1. GeO (P2₁2₁2₁), pH: 7: a Pourbaix diagram (r2SCAN, with tabulated energies of ions and oxides) aqueous decomposition free energy ΔG_pbx at 1.23 V and pH 7 1.57 eV/atom, mole fraction of constituent elements other than O and H leached or evolved as gas at 1.23 V, pH 7 100 %, volume of O-bearing solid corrosion products normalized to the volume of material consumed (pH 7, 1.23 V) 0.0
2. Al₂Ca₃O₆ (I4/mmm), pH: 7: a Pourbaix diagram (r2SCAN, with tabulated energies of ions and oxides) aqueous decomposition free energy ΔG_pbx at 1.23 V and pH 7 0.42 eV/atom, mole fraction of constituent elements other than O and H leached or evolved as gas at 1.23 V, pH 7 60 %